First-principles data

Compound; Symmetry; System; Method; Remark; Result; expt.
InGa4As3Sb2; R3m; -; r2SCAN; -; "a 4.207 Å; cell length c 51.57 Å; mass per unit volume 5.433 g cm⁻³; mean nearest-neighbor separation 2.532 Å"; -
tetragonal MoMnAl2 intermetallic; P4mm, No. 99; -; r2SCAN; -; "shortest Mn–Al distance 2.51 Å; shortest Mo–Mn distance 2.56 Å; shortest Mo–Al distance 2.66 Å"; -
GaAlN2; Pmc21; -; r2SCAN; -; "powder d_eff 0.98 pm/V; maximum SHG coefficient d for parallel pump and harmonic polarizations 1.35 pm/V; Miller coefficient 0.019 pm/V"; -
rhombohedral Cu4Al3 intermetallic; R-3, No. 148; neutral aluminum vacancy (VAl), cell size N_atoms = 28; r2SCAN; -; electronic density of states near the Fermi level (within about 0.4 eV) 0.197 states/eV per atom; -
ZnSeO3; P21/c; at 600 K; r2SCAN; -; "κ_lat 1.6 W/m-K; isotopically pure lattice thermal conductivity 1.6 W/m-K; lattice thermal conductivity κ_L for 100 nm grains 1.4 W/m-K; phonon thermal diffusivity 0.61 mm²/s; C_V per unit volume 2.68 MJ/(m³ K); heat-capacity-weighted anharmonic linewidth-to-frequency ratio in percent 7.5"; -
tetragonal Zr4RhBi2 intermetallic; I4/mcm, No. 140; -; r2SCAN; -; "minimum Rh–Rh interatomic distance 2.67 Å; shortest Zr–Rh distance 2.79 Å; shortest Zr–Bi distance 3.07 Å"; -
orthorhombic potassium lithium aluminum phosphide (K2LiAlP2); Ibam, No. 72; potassium vacancy (VK), defect formation energy minimized over growth conditions; r2SCAN with HSE06 band edges; further charges may be stable; defect formation enthalpy with the Fermi energy at midgap 0.04 eV; -
Pd2Pt4In2B; I4/mmm; -; r2SCAN; -; "partial DOS of Pd 4d states at E_F per eV and Pd atom 0.30; partial DOS of Pt 5d states at E_F per eV and Pt atom 0.21; partial DOS of In 5s states at E_F per eV and In atom 0.030; partial DOS of In 5p states at E_F per eV and In atom 0.30; partial DOS of B 2p states at E_F per eV and B atom 0.15"; -
chalcostibite copper antimony disulfide; -; uniaxial strain ∥ [100]: +2.4%; PET-OMat-S (machine-learned potential); -; volume per atom 21.5 Å³ per atom; unstrained CuSbS2 (Pnma): volume = 20.70 Å³/atom (diffraction)
rhombohedral copper magnesium rhodium sulfide (Cu2MgRh4S8); R-3m, No. 166; -; r2SCAN; -; "DOS effective mass m_d* of the conduction band 1.3 mₑ; effective DOS N_c (T = 300 K) 3.9e+19 cm^-3; spacing of the two lowest CBs 0.50 eV; hole eff. mass 2.0 mₑ; valence-band density-of-states effective mass 7.4 mₑ; effective density of states for holes at T = 300 K 5e+20 cm^-3"; -
monoclinic potassium strontium protactinium sulfide (K3Sr2PaS6); C2/m, No. 12; -; HSE06; -; calculated bandgap 3.45 eV; -
Zn4In2AsPN8; Pm; -; PBEsol; -; m_e* 0.19 mₑ; -
tetragonal Hf2Co intermetallic; I4/mcm, No. 140; (211) surface plane; r2SCAN; -; WF 4.04 eV; -
UB4; P4/mbm; -; PBEsol; -; heat of formation -0.49 eV atom⁻¹; formation enthalpy = -245.7 kJ/mol (298 K)
orthorhombic manganese iron boride (MnFeB3); Cmcm, No. 63; -; PBEsol+DMFT at 600 K with a fixed double counting; -; magnetic-ion PDOS normalized to the total DOS at the poorer DMFT gap edge (0 when the gap is absent or determined by a wide band) 0.00 %; -
tetragonal V4TiNbGa4 intermetallic; P4/m, No. 83; -; HSE06; -; "electronic density of states near the Fermi level (within about 0.4 eV) 0.502 states/eV per atom; enthalpy of mixing ΔH_mix from the P4/mbm end members V2NbGa2 and V2TiGa2 -3.975 meV per atom"; -